revTPSS predicts that GaSeS [Pmna] (remark: doubtful: it includes the strain energy of another functional's geometry) has a formation energy from the elements of -0.48 eV/atom.
r²SCAN predicts that ScN [#187] has a V/N of 11.8 A^3/atom. As measured, ScN (Fm-3m) has a volume of 10.94 Å³/atom (diffraction).
r²SCAN predicts that CoNdGe$_{3}$ [#107] has an incompressibility of 106 GPa.
r²SCAN predicts that CuPt$_{4}$Y$_{2}$As$_{3}$ [#115] has a bare Drude plasma energy of 3.68 eV, a lowest bare plasma energy over all polarisations of 2.82 eV, a lowest bulk plasmon energy of 14.66 eV, a solar energy absorption of an opaque layer of 48 %, a luminous transmittance T$_{lum}$ for a 10 nm thin film of 31 % and a hyperbolic spectral bandwidth Δ(ħω) of 0.00 eV.
r²SCAN gives Ga$_{4}$Cu$_{4}$Ti$_{3}$ [#71] a V/N of 14.2 A^3/atom.
r2SCAN+rVV10 gives Tl2CeI6 [R-3] a single-crystal elastic constant C11 of 19.9 GPa, a single-crystal elastic constant C12 of 12.3 GPa, a single-crystal elastic constant C13 of 8.4 GPa, a single-crystal elastic constant C33 of 16.0 GPa, a single-crystal elastic constant C44 of 5.2 GPa and a single-crystal elastic constant C14 of 1.5 GPa.
r2SCAN+rVV10 gives C$_{10}$H$_{10}$HgI$_{2}$N$_{4}$ [#2] a m*$_{DOS}$ (electrons) of 5.9 m_0, a 300 K effective density of conduction-band states N$_{C}$ of 3.6e+20 cm^-3, an energy offset of the second conduction band from the first of 0.05 eV, an effective mass (holes) of 3.1 m_0, a density-of-states mass m$_{d}$* for holes of 4.6 m_0 and a 300 K effective density of valence-band states N$_{V}$ of 2.5e+20 cm^-3.
SCAN+rVV10 gives YNaSeTe [#24] (remark: doubtful: it includes the strain energy of another functional's geometry) a formation energy from the elements of -1.45 eV/atom.
r²SCAN gives W$_{5}$O$_{12}$F$_{2}$ [#65] a net magnetic moment μ of 0.00 μB/atom.
r2SCAN+rVV10 gives C$_{10}$H$_{12}$CdO$_{8}$ [#15] a convex hull distance ΔE$_{hull}$ of 174 meV atom⁻¹, a cohesive energy of 4.78 eV/atom and a ρ of 2.21 g cm⁻³.
r2SCAN+rVV10 predicts that the (100) surface of Cd5TeS4 [I-4m2] (ending in Cd5TeS4 over Cd5TeS4, from the bulk band edges) has an E$_{vac}$ − E$_{CBM}$ of 4.77 eV.
r²SCAN predicts that Y3Zn2Si4 [C2/m] has a formation energy from the elements of -0.73 eV/atom.
r²SCAN predicts that RhSr$_{2}$Ge$_{2}$ [#12] has an average volume of strontium atoms by Bader partitioning of 20.6 Å³, an average volume of rhodium atoms by Bader partitioning of 24.4 Å³ and an average volume of germanium atoms by Bader partitioning of 29.3 Å³.
r²SCAN gives Ba$_{3}$KN [#194] a ρ of 2.99 g cm⁻³, a decomposition energy (negative if stable) of 30 meV atom⁻¹, a cohesive energy of 2.68 eV/atom and a DOS at E$_{F}$ of 0.69 per eV per atom.
r2SCAN+U shifted to the HSE06 gap gives V$_{8}$Sr$_{16}$O$_{31}$ [#1] a RI (long-wavelength limit) of 2.27, an ion-clamped dielectric constant of 5.15, a real refractive index (589 nm) of 2.71, a long-wavelength Δn of 0.313, an optical birefringence at 589 nm of 1.382 and an absorption threshold for vertical transitions at α = 1 μm⁻¹ of 1.68 eV.
r2SCAN+rVV10 predicts that CuCaSrSe$_{3}$ [#63] has a hyperbolic spectral bandwidth Δ(ħω) of 0.00 eV and an avg. Im ε$_{inter}$ for λ from 800 to 2500 nm of 8.5.